Calculated properties

Compound	Symmetry	System	Method	Remark	Result	measured
tetragonal titanium antimonide Ti2Sb	I4/mmm	(001) slab	r2SCAN	-	surface energy 0.96 J/m²	-
trigonal Gd3CNH2	P-3m1	-	r²SCAN+rVV10	-	crystallographic density D_x 7.97 g cm⁻³; ΔE vs. competing phases 98 meV atom⁻¹; atomization energy per atom 5.17 eV per atom; electronic DOS g(E_F) 0.07 per eV per atom	-
ZB GaAs	-	-	PET-OMAD-S (machine-learned potential)	-	cell volume per atom 22.7 Å³ per atom	volume = 22.59 Å³/atom (diffraction)
trigonal yttrium aluminum nitride Y2AlN3	P-3m1	-	PBEsol on HSE06 bands + spin-orbit coupling	-	direction-averaged μ_e at 300 K 454.8 cm² V⁻¹ s⁻¹; μ_n (⊥ c, T = 300 K) 457.2 cm² V⁻¹ s⁻¹; mobility of electrons parallel to the c axis at T = 300 K 449.9 cm² V⁻¹ s⁻¹; isotropically averaged hole mobility (T = 300 K) 246.8 cm² V⁻¹ s⁻¹; μ_h (⊥ c, 300 K) 167.2 cm² V⁻¹ s⁻¹; mobility of holes in the c direction at 300 K 406.0 cm² V⁻¹ s⁻¹	-
tetragonal ScCu2 intermetallic	I4/mmm	-	PBEsol	without LO-TO splitting	highest optical phonon frequency at Γ 266 cm^-1	-
GdPtZn	Pnma	-	PBE	-	formation energy per atom -0.94 eV per atom	-
tetragonal CaIr4Ga2 intermetallic	P42/mnm	-	r2SCAN	-	magnetic moment per atom 0.00 μB per atom	-
hexagonal CaCuBi intermetallic	P63mc	-	PBE	-	crystallographic density D_x 7.08 g cm⁻³; ΔE vs. competing phases 39 meV atom⁻¹; atomization energy per atom 3.14 eV per atom; electronic DOS g(E_F) 0.05 per eV per atom	-
monoclinic FeH(OH)F2·H2O	C2/m	-	r²SCAN+rVV10	-	crystallographic density D_x 2.93 g cm⁻³; atomization energy per atom 3.86 eV per atom	-
orthorhombic KCuBeSiSe4	Ama2	-	r²SCAN+rVV10	-	magnetic moment per atom 0.00 μB per atom	-
CsAs3F10	Cm	compare: mixture	RPBE against the same mixture	-	RPBE reaction energy for formation from the competing phases 5 meV atom⁻¹	-
KTaO3	Pm-3m	neutral O vacancy, O-rich	r2SCAN	-	formation enthalpy 6.06 eV	-
orthorhombic CsMnBrCl3	Cmcm	-	r²SCAN+U+rVV10	the magnetic order is undecided	maximum local moment m_max 3.87 μB; magnetization 0.26 T; magnitude of the spin polarization at the Fermi level 100 %; energetic preference for ferromagnetism over the lowest-lying alternative ordering 3 meV per magnetic atom	-
trigonal gallium tin sulfide Ga2SnS4	P3m1	-	HSE06	-	calculated E_g (direct) 2.54 eV	-
hexagonal Ni3Sn intermetallic	P63/mmc	-	r2SCAN	-	cell volume per atom 12.5 Å³ per atom	volume = 12.89 Å³/atom (diffraction)
rhombohedral calcium lead sulfide CaPbS2	R-3m	-	r²SCAN+rVV10	-	cell volume per atom 24.7 Å³ per atom	-
beta-cristobalite AlPO4	-	-	r2SCAN	-	crystallographic density D_x 1.93 g cm⁻³; ΔE vs. competing phases 25 meV atom⁻¹; atomization energy per atom 5.89 eV per atom	AlPO4 (berlinite, P3121): density = 2.618 g/cm³ (calculated from X-ray cell)
trigonal Ca2SnAsBr5	P3m1	-	r²SCAN+rVV10	-	cell volume per atom 32.1 Å³ per atom	-
monoclinic Pb2GeF8	C2/m	-	HSE06	-	calculated bandgap energy 6.00 eV	-
orthorhombic barium strontium bismuth antimonide BaSrBiSb2	Imm2	-	r²SCAN+rVV10	-	cell volume per atom 34.9 Å³ per atom	-
Np2Se3S	Pmma	-	r²SCAN+rVV10	-	maximum local moment m_max 3.53 μB; magnitude of the spin polarization at the Fermi level 89 %	-
orthorhombic sodium thallium selenide NaTl3Se4	Cccm	-	r²SCAN+rVV10	without LO-TO splitting	highest optical phonon frequency at Γ 200 cm^-1	-
tetragonal potassium yttrium silver telluride KYAgTe4	P4/nmm	-	r²SCAN+rVV10	-	cell volume per atom 29.7 Å³ per atom	-
kyawthuite (BiSbO4)	C2/c	-	r2SCAN	-	frequency of the highest optical mode at q = 0 neglecting LO–TO splitting 774 cm^-1; position of the strongest Raman peak between 120 and 400 cm⁻¹ 157 cm^-1; scattering efficiency S of the strongest band at Raman shifts from 120 to 400 cm⁻¹ 661.6 10⁻⁹ per cm and steradian; differential Raman cross-section per unit volume summed over all non-LO lines between 120 and 400 cm⁻¹ 1142.8 10⁻⁹ per cm and steradian; Raman area ratio A_peak/A_total (strongest peak within 120–400 cm⁻¹ over full spectrum) 45 %	highest zone-centre phonon = 783 cm⁻¹ (powder, Raman)